Simulation summary

Ta4Ti3 [No. 191] / vdW-DF-cx / calculated energy gap: 0.00 eV
Cr4VSe8 [No. 164] / r²SCAN / calculated energy gap: 0.00 eV
Pb2SeTe [Imma] / evGW@r2SCAN / calculated energy gap: 0.50 eV; vs observed: PbSe0.5Te0.5 (alloy, Fm-3m): band gap 0.3 eV (300 K, optical gap)
ordered Y3PTe0.5Se1.5 [No. 12] / r²SCAN / calculated energy gap: 0.00 eV
C4H12BN [No. 2] / HSE06 / calculated energy gap: 6.85 eV
ThAsSe [No. 129] / HSE06 / calculated energy gap: 0.00 eV; vs observed: band gap 0 eV (metallic, no gap)
C13H9N5O5Zn [No. 15] / HSE06 / calculated energy gap: 4.16 eV
ordered NiBr0.5Cl1.5 [No. 2], P-1 order with 43% unlike pairs / HSE06 / calculated energy gap: 2.35 eV